orthorhombic Hf3NiSb7 (space group Pnma) by r²SCAN → atomic volume 22.5 Å³ per atom
tetragonal SrCr2O7 (space group P4_2/nmc) by r²SCAN → atomic volume 14.9 Å³ per atom; vs observed: volume 14.85 Å³/atom (diffraction)
orthorhombic Cr2B3 (space group Cmcm), +1% strain applied along the [010] axis by SevenNet-l3i5 (machine-learned potential) → atomic volume 7.9 Å³ per atom; vs observed: unstrained Cr2B3 (Cmcm): volume 8.10 Å³/atom (diffraction)
HfZrTi2As2 (space group I4mm), at 5 GPa by rMS-RPBEl → atomic volume 16.9 Å³ per atom